Computed values

With PET-OMat-S (machine-learned potential), we obtain for Cr2NiSn3 (Cmmm, #65) (remark: doubtful: the cell is unstable against strain in DFT) an incompressibility of 57 GPa.

Calculations on Li3SrMnN3 (R-3, #148) (T/K = 300) with DFT-r2SCAN yield a lattice thermal conductivity along the a axis within a single 100 nm grain of 3.2 W m⁻¹ K⁻¹, a lattice thermal conductivity along the b axis within a single 100 nm grain of 3.2 W m⁻¹ K⁻¹ and a c-axis κph within one 100 nm crystallite of 2.6 W m⁻¹ K⁻¹.

Calculations on a (0 0 1)-oriented surface of Ti3TaO8 (P2, #3) (outermost layer 2 O, subsurface Ti, Ti, 2 O, 2 O and Ta, from the bulk band edges) with DFT-r2SCAN yield a surface ionisation energy of 4.30 eV.

With DFT-r2SCAN, we obtain for a (1 1 0)-oriented surface of MgMnGa2 (P4/mmm, #123) a specific surface energy of 0.89 J m⁻².

With r2SCAN+rVV10, we obtain for CuPd3O8 (C2/m, #12) a mean Bader atomic volume of copper of 7.6 Å^3, a mean Bader atomic volume of palladium of 11.1 Å^3 and a mean Bader atomic volume of oxygen of 11.5 Å^3.

Calculations on Pt3TeSe2 (P-3m1) with rev-vdW-DF2 yield a cell volume per atom of 21.0 Å³/atom.

With r2SCAN+rVV10 with HSE06 band edges, we obtain for Si replacing Al (SiAl) in chalcopyrite AgAlTe2 (growth conditions giving the lowest defect formation energy) (remark: further charges may be stable) an E_form at the VBM (q = +1) of -0.19 eV, an E_form at the VBM (q = 0) of 1.19 eV, an E_form at the VBM (q = -1) of 2.51 eV, an E_form at the VBM (q = -2) of 5.12 eV and an E_form at the VBM (q = -3) of 7.62 eV.

With DFT-r2SCAN, we obtain for Ca8PtIn2 (C2/m, #12) an absorption cross section per particle volume (C_abs/V) for a small sphere immersed in water, 400 to 700 nm of 32 μm²/μm³ and an absorption cross section per particle volume (C_abs/V) for a small sphere immersed in water, 700 to 1350 nm of 6.4 μm²/μm³.

With DFT-r2SCAN, we obtain for La2O3 (R-3, #148) a hydrostatic pressure coefficient of the energy gap of 27.3 meV/GPa, a computed band gap volume deformation potential of -2.32 eV, a computed direct-gap volume deformation potential aV of -1.44 eV and a bulk modulus B of 84.9 GPa. In experiments on La2O3 (P-3m1), the bulk modulus is 102 GPa (powder, high-pressure X-ray diffraction).

Calculations on BaPtAl2 (R-3m, #166) with DFT-r2SCAN yield a DOS at EF with SOC of 0.54 per eV per atom.

With DFT-r2SCAN, we obtain for LaCuOS (P4/nmm) a calculated density of 6.17 g/cm3, a decomposition energy (negative if stable) of -22 meV atom⁻¹ and a cohesive energy per atom of 5.67 eV per atom. Experiment gives it a density of 6.14 g/cm³ (measured density).

With r2SCAN+rVV10, we obtain for Ba3Pd2Bi3 (Cmcm, #63) a Fermi-level density of states of 0.35 per eV per atom.

Calculations on ZrGeTe4 (Cmc21) (at 300 K) with r2SCAN+rVV10 yield an a-axis phonon thermal conductivity κph of 7.4 W m⁻¹ K⁻¹, a κL,b of 1.0 W m⁻¹ K⁻¹ and a κL,c of 2.7 W m⁻¹ K⁻¹.

Calculations on CuPtGaO4 (Imma, #74) with DFT-r2SCAN yield a vibrational Helmholtz free energy at 50 K of 65 meV atom⁻¹, a vibrational Helmholtz free energy at 100 K of 63 meV atom⁻¹, a vibrational Helmholtz free energy at 200 K of 54 meV atom⁻¹, a vibrational Helmholtz free energy at 298 K of 37 meV atom⁻¹, a vibrational Helmholtz free energy at 600 K of -51 meV atom⁻¹ and a vibrational Helmholtz free energy at 1000 K of -223 meV atom⁻¹.

Calculations on Li2Cu5Si4O14 (P-1, #2) with DFT-r2SCAN yield an elastic modulus c11 of 147 GPa, an elastic modulus c12 of 60.1 GPa, an elastic modulus c13 of 47.2 GPa, an elastic modulus c22 of 139 GPa, an elastic modulus c23 of 73.6 GPa and an elastic modulus c33 of 220 GPa.

With DFT-r2SCAN, we obtain for Zr2Ni2InBi (I-42d, #122) (T/K = 600) a lattice thermal conductivity along the a axis within a single 100 nm grain of 3.8 W m⁻¹ K⁻¹, a lattice thermal conductivity along the b axis within a single 100 nm grain of 3.8 W m⁻¹ K⁻¹ and a c-axis κph within one 100 nm crystallite of 2.9 W m⁻¹ K⁻¹.

With DFT-HSE06, we obtain for the (11-20) surface of NiF3 (R-3) (7.2 Å film) (remark: doubtful: the result may owe much to the strain of another method's geometry) a computed bandgap of 1.93 eV.

With r2SCAN+rVV10, we obtain for CuMg2AlSe4 (I-4, #82) an incompressibility of 61 GPa.

Calculations on Mg4In4Sn (Cm, #8) with PET-OMAD-S (machine-learned potential) yield an incompressibility of 42 GPa.

With r2SCAN+rVV10, we obtain for InTi4Se8 (R-3m, #166) a mean Bader charge on indium atoms of 0.97 e, a mean Bader charge on titanium atoms of 1.67 e and a mean Bader charge on selenium atoms of -0.96 e.

With r2SCAN with HSE06 band edges, we obtain for Mg replacing Al (MgAl) in Ca2Al2O5 (Fmmm, #69) (8g site at (0.32, 0, 0), under growth conditions most favorable to the defect) (remark: further charges may be stable) an E_form at the VBM (q = 0) of 1.41 eV and an E_form at the VBM (q = -1) of 2.21 eV.

Calculations on Cu2ZrTeSe2 (C2/m, #12) with DFT-HSE06 yield a computed minimum direct energy gap of 0.82 eV, a computed band gap in the presence of spin-orbit coupling of 0.66 eV and a computed lowest direct energy gap with spin–orbit effects of 0.80 eV.

Calculations on Sr (R-3m, #166) with DFT-r2SCAN yield a Sr 4d partial density of states at the Fermi level per eV per Sr atom of 0.79.

With DFT-r2SCAN, we obtain for a (0 1 0)-oriented surface of Ti5Fe6Ga (Cmmm, #65) (non-spin-polarized) a specific surface energy of 2.75 J m⁻².